Measured properties

Experiments find that ZnSb2O6 (P42/mnm, Z = 2, diffraction) has a unit cell volume of 201.5 Å³. Experiments find that Ce4S3O4 (Pbam, Z = 2, diffraction) has a unit cell volume of 394 Å³. Experiments find that Pt (Fm-3m, 4 atoms per cell, diffraction) has a unit cell volume of 58.32 Å³. Experiments find that ScBO3 (calcite type, R-3c, hexagonal axes, 30 atoms per cell) has a unit cell volume of 300.5 Å³. Experiments find that C6H4Cl5Mo2Se4 (R-3, hexagonal axes, Z = 9, 300 K, diffraction) has a unit cell volume of 3575 Å³. Experiments find that ZnCr2S4 (H1_1 (spinel type), Fd-3m, 56 atoms per cell, diffraction) has a unit cell volume of 982.1 Å³. Experiments find that VCl3 (R-3, hexagonal axes, 24 atoms per cell, diffraction) has a unit cell volume of 542.8 Å³. Experiment gives TbNiSb (F-43m, 12 atoms per cell, powder) a unit cell volume of 250.5 Å³. Experiment gives ZnSiAs2 (I-42d, 16 atoms per cell, experimental value quoted from earlier work) a unit cell volume of 342.1 Å³. Experiment gives LaF3 (DO6, P-3c1, Z = 6) a unit cell volume of 326.8 Å³. Experiments find that MoB2 (C32, P6/mmm, 3 atoms per cell) has a unit cell volume of 25.3 Å³. Experiment gives BaThN2 (P63/mmc, Z = 2, X-ray powder diffraction) a unit cell volume of 156.8 Å³. Experiments find that KErMo2O8 (Pbcn, Z = 4, 100 K, diffraction) has a unit cell volume of 726.7 Å³. Experiment gives Tb3FeGaS7 (P63, 24 atoms per cell, 173 K, X-ray diffraction) a unit cell volume of 491.2 Å³. Experiment gives Rb2PbCl6 (K2PtCl6 type, Fm-3m, Z = 4) a unit cell volume of 1066 Å³. Experiment gives CsGaSb4 (Pnma, 24 atoms per cell, synchrotron powder XRD) a unit cell volume of 836.1 Å³. Experiment gives Pr2Fe17C3 (R-3m, hexagonal axes, Z = 3) a unit cell volume of 845.1 Å³. Experiments find that LiCaAl3N4 (I41/a, 144 atoms per cell, 293 K, diffraction) has a unit cell volume of 1602 Å³. Experiments find that NaHoS2 (R-3m, hexagonal axes, 12 atoms per cell, 293 K, diffraction) has a unit cell volume of 268.6 Å³. Experiments find that YH9C4N2O8 (Pca21, 96 atoms per cell, 290 K, diffraction) has a unit cell volume of 913.2 Å³. Experiment gives Zr5Si3 (D8_8, P63/mcm, Z = 2) a unit cell volume of 299.8 Å³. Experiment gives Ru2MnGa (L21, Fm-3m, Z = 4, 298 K) a unit cell volume of 215.1 Å³. Experiments find that FeTe2 (Pa-3, 12 atoms per cell) has a unit cell volume of 249.3 Å³. Experiment gives NaCaVO4 (Cmcm, 28 atoms per cell, powder XRD) a unit cell volume of 390.6 Å³. Experiments find that La4Ti3O12 (R-3, hexagonal axes, Z = 3, neutron powder diffraction refinement) has a unit cell volume of 702.7 Å³. Experiments find that LiMn2O4 (Fd-3m, Z = 8, diffraction) has a unit cell volume of 559.6 Å³. Experiment gives CrAgP2S6 (P2/c, 20 atoms per cell, 293 K, diffraction) a unit cell volume of 405.1 Å³. Experiment gives Sc2O3 (bixbyite, Ia-3, 80 atoms per cell) a unit cell volume of 955.7 Å³. Experiments find that ThCr2Si2 (ThCr2Si2 type, I4/mmm, Z = 2, X-ray diffraction) has a unit cell volume of 172.9 Å³. Experiment gives TaS2 (P-3m1, 3 atoms per cell, powder XRD) a unit cell volume of 57.95 Å³. Experiment gives Y3Co13B2 (P6/mmm, 18 atoms per cell, 298 K) a unit cell volume of 235.6 Å³. Experiments find that K2Cd(CN)4 (H1_1 (spinel type), Fd-3m, 88 atoms per cell, diffraction) has a unit cell volume of 2132 Å³.